First-principles data

r2SCAN meta-GGA run on Hf2NiZn3 (Pmm2) finished: calculated Eg (with SOC) = 0.00 eV
DFT (PBEsol) run on CaCo₂Ru₄Sb₇Ta₃TiV₂ (No. 160) finished: volumetric mass density = 9.13 g/cm³, energy above the convex hull of competing phases = 45 meV per atom
r²SCAN with HSE06 band edges run on Ag2Al2Se3S (C2), Al vacancy, in the growth that favours it most finished: formation energy in the +2 charge state with the Fermi level at the valence band maximum = 1.77 eV, formation energy in the 0 charge state with the Fermi level at the valence band maximum = 2.40 eV, formation energy in the -1 charge state with the Fermi level at the valence band maximum = 3.42 eV, formation energy in the -2 charge state with the Fermi level at the valence band maximum = 4.65 eV, formation energy in the -3 charge state with the Fermi level at the valence band maximum = 6.43 eV
r2SCAN meta-GGA run on MgAlBO4 (Pnma) finished: calculated Eg^dir = 7.33 eV
r²SCAN+rVV10 run on ReBr2Cl2 (C2/m) finished: effective electron mass at 3° to the a* axis = 1.7 mₑ, effective mass of electrons at an angle of 3° to the crystallographic c axis = 1.9 mₑ, me* along b = 8.9 mₑ
r²SCAN+rVV10 run on Hf₂S(101̄2) on a monoclinic ZrO₂(111̄) substrate (remark: this method failed a lab check: work of separation) finished: work of separation (WoS) = 2.39 J m-2
r2SCAN meta-GGA run on Al₆CaY (No. 25) finished: ε″ (interband, 0.5 eV) = 81, ε″ (interband, 0.75 eV) = 39, ε″ (interband, 1 eV) = 36, ε″ (interband, 1.25 eV) = 36, ε″ (interband, 1.5 eV) = 35, ε″ (interband, 2 eV) = 31
r2SCAN meta-GGA run on As₄Ni₂Sr₃ (No. 12) finished: ε″ (interband, 0.5 eV) = 12, ε″ (interband, 0.75 eV) = 8.7, ε″ (interband, 1 eV) = 10, ε″ (interband, 1.25 eV) = 15, ε″ (interband, 1.5 eV) = 20, ε″ (interband, 2 eV) = 16
DFT (PBEsol) run on Pb₆SSe₃Te₂ (No. 12) (remark: doubtful: the gap is so narrow that the bands may be inverted) finished: hole conductivity effective mass (directional harmonic mean) = 0.110 mₑ
r2SCAN meta-GGA run on Ge₂NiSc₆ (No. 189) finished: elastic constant C11 = 137 GPa, elastic constant C12 = 56.0 GPa, elastic constant C13 = 74.0 GPa, elastic constant C33 = 89.6 GPa, elastic constant C44 = 59.5 GPa
r²SCAN+rVV10 shifted to the HSE06 gap run on Tl2ZrI4Cl2 (C2/m) finished: index of refraction at 589 nm along a principal axis tilted 29° from a = 2.40, refractive index for 589 nm light polarised parallel to the b-axis = 2.54, principal refractive index at 589 nm (axis inclined 11° to c) = 2.56
r2SCAN meta-GGA run on Fe₅GaPt₆ (No. 71) finished: Vzz(Ga) = 1.90 ×10²¹ V/m², (Vxx − Vyy)/Vzz at the Ga site = 0.57, unsigned quadrupole coupling constant (QCC) of Ga = 7.87 MHz, highest NQR transition frequency for Ga = 4.14 MHz
r2SCAN meta-GGA run on Cl₂HgPb₂S₂ (No. 12), +3% biaxial strain in the (001) plane, other dimensions held finished: electron effective mass = 0.56 mₑ
r²SCAN+rVV10 run on Na₃P₂Ta (No. 72) finished: net magnetization = 0.00 Bohr magnetons per atom
r2SCAN meta-GGA run on Ge₂Ni₉S₂ (No. 119) finished: energy below which phonons contribute half of the electrical resistivity at 77 K = 14 meV
HSE06 hybrid DFT run on chalcopyrite MgSiAs2 (I-42d) finished: calculated energy gap = 1.84 eV [observed: band gap 1.83 eV]
HSE06+SOC run on interface of In₀.₆₂₅Ga₀.₃₇₅As₀.₆₈₇₅P₀.₃₁₂₅ with In₀.₅Al₀.₅As, pseudomorphic on InP(001) finished: electron barrier from the first layer into the second layer = 0.437 eV, hole barrier from the first layer into the second layer = 0.182 eV, calculated Eg(first layer) = 0.810 eV, calculated Eg(second layer) = 1.429 eV
r2SCAN meta-GGA run on La₄MgPd₁₅ (No. 123) finished: electronic DOS at the Fermi energy = 0.45 per eV per atom
r2SCAN meta-GGA run on Al₅Cu₄Rh (No. 12), +3% biaxial strain in the (010) plane finished: electronic density of states near the Fermi level (within about 0.2 eV) = 0.276 states/eV per atom, elastic strain energy = 20.07 meV per atom, mean in-plane stress (negative in compression) = 7.098 GPa
r²SCAN+D3(BJ) run on rock-salt GaN (No. 225) (remark: doubtful: it includes the strain energy of another functional's geometry) finished: enthalpy of formation = -0.28 eV per atom [observed: GaN (P63mc): formation enthalpy -130 kJ/mol (a quantity whose measured values have been debated)]
HSE06 hybrid DFT run on BaO₈P₂Si (No. 12), point defect Sb_P, 1 in 8 finished: calculated largest spacing between adjacent energy levels near the Fermi level = 5.589 eV, calculated gap between the highest occupied and lowest unoccupied levels = 5.589 eV
r²SCAN with HSE06 band edges run on InIrMgZr (No. 216), point defect Hᵢ, in the growth that favours it most finished: formation energy in the +1 charge state with the Fermi level at the valence band maximum = 0.61 eV, formation energy in the 0 charge state with the Fermi level at the valence band maximum = 1.70 eV
r²SCAN+rVV10 run on CrUSe4 (P2/m) finished: Vzz(Cr) = -1.68 ×10²¹ V/m², (Vxx − Vyy)/Vzz at the Cr site = 0.71, unsigned quadrupole coupling constant (QCC) of Cr = 6.09 MHz, highest NQR transition frequency for Cr = 3.29 MHz
HSE06 hybrid DFT run on BGa₇N₈ (No. 8), point defect N_B finished: (2-/1-) CTL above the VBM = 3.11 eV, (2-/1-) CTL below the CBM = 0.31 eV
r²SCAN with HSE06 band edges run on O₆PtSr₃Zn (No. 167), point defect Pt_Zn finished: (2-/1-) CTL above the VBM = 3.68 eV, (2-/1-) CTL below the CBM = 0.72 eV
r2SCAN meta-GGA run on Sc6HfIn5 (Immm) finished: occupation n_5p per In atom = 2.5, occupied In 5p band centre relative to EF = -2.39 eV
r²SCAN+U run on O₄TiV (No. 31), at 600 K finished: phonon thermal conductivity along the a axis = 6.7 W/m·K, lattice thermal conductivity along the b axis = 7.0 W/m·K, c-axis phonon thermal conductivity kph = 3.8 W/m·K
r²SCAN+rVV10 run on MoNa₂S₄ (No. 11) finished: Vzz(Mo) = 2.52 ×10²¹ V/m², (Vxx − Vyy)/Vzz at the Mo site = 0.85, unsigned quadrupole coupling constant (QCC) of Mo = 1.34 MHz, highest NQR transition frequency for Mo = 0.364 MHz
MACE-MPA-0 (machine-learned potential) run on Hf₂O₈TiV (No. 21) (remark: without LO-TO splitting) finished: top zone-centre optical mode = 778 cm⁻¹
DFT (PBEsol) run on CoGa₅U (No. 123), +3% uniaxial strain along [001], other dimensions held (remark: without LO-TO splitting) finished: top zone-centre optical mode = 251 cm⁻¹
r²SCAN+rVV10 run on P₃ScSr₃ (No. 62) finished: gravimetric heat capacity at constant volume (298 K) = 0.406 J/g·K
r2SCAN meta-GGA run on FeGa (Pnma) finished: enthalpy of formation = -0.03 eV per atom